Calculated properties

vacancy-ordered double perovskite PtRb$_2$Cl$_6$ [Fm$\bar{3}$m, cubic], +0.5% (001) biaxial strain | GW (G₀W₀@HSE06) | calculated bandgap energy 4.81 eV
monoclinic MnCrP$_2$ [P2$_1$/m, monoclinic] | r2SCAN meta-GGA | calculated bandgap energy 0.00 eV
Na2KPS4 [I-42m], on the lattice of Na2TlPS4 | SG4 | calculated bandgap energy 2.55 eV
rhombohedral TlBiS$_2$O$_8$ [R$\bar{3}$, rhombohedral] | HSE06 hybrid DFT | calculated bandgap energy 5.54 eV
wurtzite AlN [P63mc], +2% uniaxial strain along [0001], other dimensions held | DD-r2SCANH | calculated bandgap energy 6.43 eV; vs observed: unstrained AlN (wurtzite, P63mc): band gap = 6.2 eV (300 K, direct)
monoclinic C$_{12}$H$_7$CuN$_6$O$_2$ [P2$_1$, monoclinic] | HSE06 hybrid DFT | calculated bandgap energy 2.36 eV
trigonal Pu$_2$AcRb$_3$O$_9$ [P$\bar{3}$m1, trigonal] | HSE06 hybrid DFT | calculated bandgap energy 2.51 eV
cubic Cr$_4$AlCoS$_8$ [F$\bar{4}$3m, cubic] | HSE06 hybrid DFT | calculated bandgap energy 1.28 eV
trigonal HgB$_2$C$_8$N$_8$ [P$\bar{3}$m1, trigonal], +3% (0001) biaxial strain | HSE06+D3 | calculated bandgap energy 6.57 eV
tetragonal Ga$_2$MgSe$_4$ [I$\bar{4}$, tetragonal] | HSE06 hybrid DFT | calculated bandgap energy 2.91 eV; vs observed: band gap = 2.96 eV (defect chalcopyrite-like, tetragonal, powder, 300 K, UV-Vis-NIR diffuse reflectance)
KLi2F3 [Immm] | HSE06 hybrid DFT | calculated bandgap energy 9.51 eV
Ga6AlSb7 [I-4m2] | HISS | calculated bandgap energy 1.20 eV